Simulation summary

PdPt3GeSi3 (R3), on the lattice of PdNi3GeSi3; r2SCAN; average DOS within approximately ±0.2 eV of the Fermi level 0.315 states/eV per atom
Ti3TaC (Pm-3m); vdW-DF-cx; average DOS within approximately ±0.2 eV of the Fermi level 0.966 states/eV per atom
Ti4MnIr, thin film exposing the (110) face, thickness ~8 Å, Pt replacing the outermost Ir atoms; HISS; average DOS within approximately ±0.2 eV of the Fermi level 0.473 states/eV per atom
L12 CrPt3 (Pm-3m), +1.5% biaxial strain in the (001) plane; r2SCAN; average DOS within approximately ±0.2 eV of the Fermi level 1.274 states/eV per atom; average Fermi velocity 3.051 10⁵ m/s; spin polarization near the Fermi level 50.04 %; largest local spin magnetic moment μ_spin 3.217 μ_B; E_strained − E_unstrained 5.839 meV atom⁻¹; mean in-plane stress (negative in compression) 4.035 GPa [experiment: unstrained CrPt3 (Pm-3m): ordered moment = 2.88 μB (for Cr, polarized neutron diffraction)]
BaAg4Sb2 (R-3m), on the lattice of SrAg4Sb2; r2SCAN; average DOS within approximately ±0.2 eV of the Fermi level 0.124 states/eV per atom
PtHg4Cu3 (Pmmm); r2SCAN; average DOS within approximately ±0.2 eV of the Fermi level 0.281 states/eV per atom
(100) CaScTaIr2 surface (I-4m2), film thickness 8.7 Å; PBEsol; average DOS within approximately ±0.2 eV of the Fermi level 0.864 states/eV per atom
TiRhCoCu (F-43m); r²SCAN-L; average DOS within approximately ±0.2 eV of the Fermi level 0.947 states/eV per atom; average Fermi velocity 2.189 10⁵ m/s; spin polarization near the Fermi level -66.76 %; largest local spin magnetic moment μ_spin 0.901 μ_B
Sc4Au3In (R-3m); r²SCAN+SOC; average DOS within approximately ±0.2 eV of the Fermi level 0.656 states/eV per atom
Nb3WSe8 (Cm), free-standing 2D crystal, 2-layer; r²SCAN+D3(BJ); average DOS within approximately ±0.2 eV of the Fermi level 0.501 states/eV per atom
Pb5Bi2OSe (P4/mmm), with the lattice vectors of Ba5Bi2OSe; PBEsol; average DOS within approximately ±0.2 eV of the Fermi level 0.230 states/eV per atom
(11-20) Mg2Ag3In surface (P-3m1), film thickness 9.4 Å; r²SCAN+D3(BJ)-ATM (remark: doubtful); average DOS within approximately ±0.2 eV of the Fermi level 0.404 states/eV per atom
Cu3Ag (P-6m2); TM (remark: doubtful: the cell isn't fully relaxed); average DOS within approximately ±0.2 eV of the Fermi level 0.315 states/eV per atom; average Fermi velocity 10.36 10⁵ m/s
TaMo3 (P4/nmm); rSCAN; average DOS within approximately ±0.2 eV of the Fermi level 0.406 states/eV per atom
Y4RuCo (I422), with the lattice vectors of Sc4RuCo; r2SCAN; average DOS within approximately ±0.2 eV of the Fermi level 0.978 states/eV per atom
D022 niobium trialuminide; GW (G₀W₀@PBE); average DOS within approximately ±0.2 eV of the Fermi level 0.128 states/eV per atom
TaRuC (P-62m); r2SCAN; average DOS within approximately ±0.2 eV of the Fermi level 0.501 states/eV per atom
δ-Al3Ni2 (P-3m1), strained +1.5% in shear between [1-100] and [11-20]; r²SCAN-L; average DOS within approximately ±0.2 eV of the Fermi level 0.253 states/eV per atom
(010) FrRbO4 surface (C2/m), film thickness 4.3 Å; MS0; average DOS within approximately ±0.2 eV of the Fermi level 1.965 states/eV per atom
Pb2ZnSnS4 (R-3m); LDA; average DOS within approximately ±0.2 eV of the Fermi level 0.048 states/eV per atom
CaRu2BPb2 (P4/mmm), with the lattice vectors of CaRu2BGe2; r2SCAN; average DOS within approximately ±0.2 eV of the Fermi level 0.353 states/eV per atom
Au3Ag4 (Immm), uniaxial [100] strain of +1.5%; r2SCAN; average DOS within approximately ±0.2 eV of the Fermi level 0.246 states/eV per atom; E_strained − E_unstrained 0.799 meV atom⁻¹; stress along the uniaxial loading direction (positive for tension) 1.046 GPa
tellurium (Pm-3m); HSE06; average DOS within approximately ±0.2 eV of the Fermi level 0.516 states/eV per atom; average Fermi velocity 17.20 10⁵ m/s
BaNi2P2 (I4/mmm), at 4.5 GPa; HSE06; average DOS within approximately ±0.2 eV of the Fermi level 0.482 states/eV per atom